crystal	space group	measured	functional	cell volume per atom [Å³ per atom]
Ni<sub>2</sub>Co(PO<sub>4</sub>)<sub>2</sub>	P2<sub>1</sub>	-	r²SCAN+U	10.9
Fe5In	Cmmm	-	DFT-PBEsol	12.5
Pt<sub>5</sub>Ga<sub>3</sub>	Cmmm	volume 14.74 Å³/atom (diffraction)	DFT-r2SCAN	14.9
SrCeCuTe3	Cmcm	-	r²SCAN+rVV10	31.1
MgSnF<sub>6</sub> (magnesium hexafluorostannate)	R-3	-	r²SCAN+rVV10	12.7
Sr<sub>2</sub>Ag<sub>2</sub>Hg<sub>2</sub>Nb<sub>3</sub>O<sub>10</sub>	Cmmm	-	r²SCAN+rVV10	15.3
Sr<sub>12</sub>MgZn<sub>5</sub>	Immm	-	DFT-r2SCAN	39.7
TiNb<sub>3</sub>Ge<sub>2</sub>C<sub>2</sub>	P3m1	-	DFT-r2SCAN	14.1